Calculated properties

[r2SCAN+rVV10] TbErGeBr2 (P3m1): nearest neighbours (Er–Ge) = 2.83 Å, nearest neighbours (Tb–Ge) = 2.85 Å, nearest neighbours (Er–Br) = 2.92 Å, nearest neighbours (Tb–Br) = 2.95 Å
[r2SCAN+rVV10] Fd-3m YNi2(100) on P42/nmc HfO2(001): shortest distance across = 2.06 Å, interface dipole = -0.28 eV
[DFT (r2SCAN)] Pb2Ti3O8 (C2/m): formation energy = -2.71 eV/atom
[optPBE-vdW] hexagonal WC (P-6m2): lowest optical phonon at the zone centre (negative if imaginary) = 556.5 cm⁻¹
[HISS] Al2Se3 (Cc): volume = 25.1 Å³/atom [experimental value: volume = 24.63 Å³/atom (diffraction)]
[r2SCAN+rVV10] Li(O2)4 (R-3m), (11-20)-oriented surface, outermost layer a half-occupied layer of O, subsurface LiO4: moment within spheres of topmost atoms (O) = 0.53 μB
[DFT (r2SCAN)] LaPd8Pt4 (I4/mmm): reflectance (450 nm) = 58 %, reflectance (550 nm) = 58 %, reflectance (633 nm) = 62 %, reflectance (650 nm) = 62 %
[r2SCAN+rVV10 shifted to the HSE06 gap] C7H4FeN2O6 (Pna21): refractive index at long wavelengths = 1.86, electronic permittivity = 3.45, refractive index at 589 nm = 1.46, birefringence at long wavelengths = 0.409, birefringence at 589 nm = 0.278, onset of direct absorption at 1 per μm = 1.82 eV
[r2SCAN+U] wolframite-type nickel(II) molybdate, T/K = 300: lattice thermal conductivity (a) = 7.7 W/(m K), lattice thermal conductivity (b) = 6.1 W/(m K), lattice thermal conductivity (c) = 12 W/(m K)
[r2SCAN+U+rVV10 shifted to the HSE06 gap] Mg2NiI6 (P-31m): refractive index at long wavelengths = 2.13, electronic permittivity = 4.53, refractive index at 589 nm = 2.22, birefringence at long wavelengths = 0.054, birefringence at 589 nm = 0.067, Abbe number = 12
[DFT (PBEsol)] TiAu4 (I4/m): density of states within about 0.4 eV of the Fermi level = 0.736 states/eV per atom
[r2SCAN+rVV10] C7H8AgN5O3 (P-1): electron density of states mass = 5.8 m_e, effective density of conduction states at 300 K = 3.5e+20 per cm³, distance to the next conduction band = 0.06 eV, hole mass = 8.7 m_e, hole density of states mass = 12 m_e, effective density of valence states at 300 K = 1.1e+21 per cm³
[DFT (PBEsol)] AlInWO6 (P312), (10-10) in-plane biaxial strain of -2%: lowest optical phonon at the zone centre (negative if imaginary) = 102.2 cm⁻¹, mean electronic relative permittivity = 5.801, long-wavelength refractive index (mean over directions) = 2.409
[DFT (r2SCAN)] Sr4Rh3C5 (C2/m): bulk modulus = 77 GPa
[DFT (r2SCAN)] γ-brass Ni2Zn11: shear modulus = 55.4 GPa, Young's modulus = 144 GPa, Poisson ratio = 0.30, density = 8.11 g/cm³, hydrostatic bulk modulus = 118 GPa, universal anisotropy index = 0.53
[DFT (r2SCAN)] elpasolite K2NaCuF6: rms displacement along one axis at 0 K (K) = 0.063 Å, rms displacement along one axis at 0 K (Na) = 0.058 Å, rms displacement along one axis at 0 K (Cu) = 0.038 Å, rms displacement along one axis at 0 K (F) = 0.073 Å